Computed values

According to r²SCAN, a Mn atom occupying a Rh lattice site in CaRhN [P42/mmc] (1/8 substitution) has a lattice constant a of 3.745 Å, a c of 6.880 Å, a ⟨d_NN⟩ (dopant site, 2-fold coordination) of 1.838 Å and a per-atom volume change ΔV/V_0 of -0.662 %.
At the r2SCAN+D4 level, Li2ZrS3 [C2/m] shows a density of 3.13 g/cm3 and a formation energy with respect to competing phases of -49 meV atom⁻¹.
At the r2SCAN+rVV10 level, beta-Na2U2O7 shows a density of 6.69 g/cm3, a formation energy with respect to competing phases of -38 meV atom⁻¹ and a cohesive energy of 6.15 eV per atom. In the lab, Na2U2O7 (clarkeite, R-3m) shows a density of 6.39 g/cm³.
At the r2SCAN+rVV10 level, amorphous Si50K30Ge20 oxide (remark: a learned potential made the glass; the cells have voids) shows an optical dielectric constant of 2.31 and an ε_static of 5.70.
At the BEEF-vdW level, zinc-blende BeS [F-43m] shows a formation energy of -1.08 eV per atom. In experiments on BeS (F-43m), the formation enthalpy is -55.8 kcal/mol (298 K).
According to HSE, TaGa2Al [I4/mmm] has a DOS within ~0.2 eV of E_F of 0.119 states/eV per atom, a Voigt–Reuss–Hill shear modulus of 104.1 GPa, a Young's modulus E in the Hill approximation of 250.7 GPa, a stiffness matrix element C11 of 272.9 GPa, a stiffness matrix element C12 of 90.02 GPa and a stiffness matrix element C13 of 64.86 GPa.
According to r2SCAN+rVV10, C10H8BrN3O2 [P-1] has a modulus of rigidity (G) of 5.7 GPa, a Young's modulus of elasticity of 14.9 GPa, a Poisson's ratio of 0.31, a density of 1.90 g/cm3, a bulk modulus of elasticity of 12.3 GPa and a universal anisotropy index A^U of 5.0.
According to r2SCAN+U, delafossite CuFeO2 has a saturation magnetisation μ_0M_s of 0.00 T and an energetic preference for ferromagnetism over the lowest-lying alternative ordering of -10 meV per magnetic atom. In experiments on it, the saturation moment per atom is 1.25 μB (delafossite, rhombohedral, powder, in a saturating field, 8 K, pulsed-field magnetization).
According to r2SCAN+rVV10, BiMgO2F [P4mm] has a F_vib(50 K) of 58 meV atom⁻¹, a F_vib(100 K) of 56 meV atom⁻¹, a F_vib(200 K) of 44 meV atom⁻¹, a F_vib(298 K) of 24 meV atom⁻¹, a F_vib(600 K) of -74 meV atom⁻¹ and a F_vib(1000 K) of -260 meV atom⁻¹.
At the r²SCAN level, Sc5Rh6Sn [Cmmm] shows a width of the hyperbolic region of 0.00 eV and an average interband ε₂ between 800 and 2500 nm of 37.
According to r²SCAN, CaBiOsO6 [P-31c] has an osmium site moment of 0.53 μB.
According to GGA-PBEsol, Ta8MnMo [P-1] (external pressure of 7.5 GPa) has a volume of 16.2 Å3/atom.
According to MACE-MPA-0 (machine-learned potential), VRuIrGa [F-43m] has a formation energy of -0.45 eV per atom.
At the r²SCAN level, Cs2MgI4 [P21/m] (remark: without LO-TO splitting) shows a highest optical phonon frequency at Γ of 278 1/cm.
According to r²SCAN, CoBeP [Pnma] has a density of 5.57 g/cm3, a formation energy with respect to competing phases of 173 meV atom⁻¹, a cohesive energy of 4.20 eV per atom and a D(E_F) of 0.31 per eV per atom.
According to r2SCAN+rVV10, glassy Ge0.34Sb0.34Te0.32 (remark: a learned potential made the glass; this method failed its lab check; its conductivities tend to be low) has a thermal conductivity at 600 K from Allen-Feldman theory of 0.163 W/m-K.
At the GGA-PBEsol level, Na2Ga2O2SSe [Pm] (-2% (001) biaxial strain) shows a calculated smallest direct gap of 2.317 eV.
According to r2SCAN+rVV10, half-Heusler LiMgBi has a volume of 25.6 Å3/atom.
According to optPBE-vdW, NbRh [Pm-3m] (with the lattice vectors of MnRh) has a calculated bandgap energy of 0.00 eV. When unstrained NbRh (L1_0, P4/mmm) is measured, the band gap is 0 eV (a metal, no gap).
At the r2SCAN+rVV10 level, RbGd2Ag3Te5 [Cmcm] shows a Gd spin moment magnitude (with SOC) of 7.00 μB.
At the HSE level, KNaPuCl6 [P-31c] shows a calculated minimum direct band gap of 2.91 eV.
At the HSE06 + SOC level, holes in BaLaAgTeS2 [Cmcm] shows a thermoelectric power at 900 K and a carrier density of 1e+18 cm⁻³ of 638 μV K⁻¹, a thermoelectric power at 900 K and a carrier density of 1e+19 cm⁻³ of 440 μV K⁻¹, a thermoelectric power at 900 K and a carrier density of 1e+20 cm⁻³ of 243 μV K⁻¹ and a thermoelectric power at 900 K and a carrier density of 1e+21 cm⁻³ of 75 μV K⁻¹.
At the HSE level, ordered TiSe0.5S1.5 [Pm] shows a calculated bandgap energy of 0.27 eV.
According to r2SCAN+rVV10, glassy lanthanum hafnium barium oxynitride (Hf/(La+Hf+Ba) = 0.26, Ba/(La+Hf+Ba) = 0.25, N/(N+O) = 0.13) (remark: a learned potential made the glass) has an optical dielectric constant of 4.35 and an ε_static of 22.1.